With r2SCAN+U+rVV10, we obtain for BiMnCl6 [C2] a volume of 27.0 Å³/atom. With DFT-r2SCAN, we obtain for Cu1 O3 Ru1 [Im-3, cubic] a volume of 10.0 Å³/atom. With r2SCAN+rVV10, we obtain for C14H14N4O6 [P-1, triclinic] a volume of 8.6 Å³/atom. As measured, it has a volume of 9.58 Å³/atom (150 K, diffraction). Calculations on HfZrSe3Te [P3m1] with r2SCAN+rVV10 yield a volume of 26.8 Å³/atom. With DFT-r2SCAN, we obtain for Fe1 Hg1 La2 O6 [R-3, rhombohedral] (R-3-ordered, unlike-pair fraction 57%) a volume of 13.4 Å³/atom. With DFT-r2SCAN, we obtain for Cu1 Pr1 Sn1 [P63/mmc, hexagonal] a volume of 24.2 Å³/atom. Calculations on Al1 Ga3 In4 P8 [P-4m2, tetragonal] with DFT-r2SCAN yield a volume of 22.9 Å³/atom. With DFT-r2SCAN, we obtain for Al3 Ga2 Sb5 [I-4m2, tetragonal] a volume of 29.2 Å³/atom. Calculations on Cu1 Mn1 O4 V1 [Cmcm, orthorhombic] with r2SCAN+U+rVV10 yield a volume of 11.5 Å³/atom. Experimentally, it has a volume of 11.67 Å³/atom (293 K, diffraction). Calculations on PrAu3Al7 [R-3c] with DFT-r2SCAN yield a volume of 18.3 Å³/atom. When PrAu3Al7 (R-3c) is measured, the volume is 18.10 Å³/atom (diffraction). Calculations on Mg3 Ni2 Pd4 Sb3 [Imm2, orthorhombic] with GAM yield a volume of 16.7 Å³/atom. Calculations on Mn5 Ni1 Rh4 [P3m1, trigonal] with PET-OMat-S (machine-learned potential) yield a volume of 12.1 Å³/atom. With DFT (LDA), we obtain for Be1 Cd1 P4 Si2 [I-4, tetragonal] a volume of 18.2 Å³/atom. With r2SCAN+D3(BJ)-ATM, we obtain for S3 Se1 V1 W1 [P3m1, trigonal] a volume of 18.5 Å³/atom. With DFT-r2SCAN, we obtain for Cd1 Hg2 S4 Zn1 [I-42m, tetragonal] a volume of 24.1 Å³/atom. With DFT-PBEsol, we obtain for Re3 Ta1 Ti2 [P3m1, trigonal] a volume of 15.1 Å³/atom.